DFT results

## MgCdTe2 in Pmn21
LDA results
volume: 33 Å³/atom

## tetragonal Sc5Te in P4/mmm
r²SCAN+rVV10 results
volume: 24 Å³/atom

## monoclinic CrCl3
revPBE results
remark: it relaxed far from the starting structure
volume: 33 Å³/atom
expt.: CrCl3 (P3212): volume 22.60 Å³/atom (diffraction)

## rhombohedral ZrTe2 in R-3m, uniaxially strained by +1.2% along [11-20]
rVV10 results
volume: 33 Å³/atom

## rock-salt ZrN in Fm-3m
PET-OMat-S (machine-learned potential) results
volume: 12 Å³/atom
expt.: volume 11.99 Å³/atom (diffraction)

## monoclinic Ca2Cu2Si in C2/c
r2SCAN results
volume: 20 Å³/atom

## tetragonal SrAu2Ge2 in I4/mmm
r2SCAN results
volume: 21 Å³/atom
expt.: volume 21.05 Å³/atom (diffraction)

## Bi2Cu2PuO4S2 in I4/mmm
r2SCAN results
volume: 15 Å³/atom

## monoclinic LaYIrO5 in C2/m
r2SCAN results
volume: 14 Å³/atom

## orthorhombic PdVTe2 in Pmna
r²SCAN+rVV10 results
volume: 24 Å³/atom

## ScNi5Ga7 in Imm2
r2SCAN results
volume: 13 Å³/atom

## cubic SbBr4 in P-43m
r²SCAN+rVV10 results
volume: 34 Å³/atom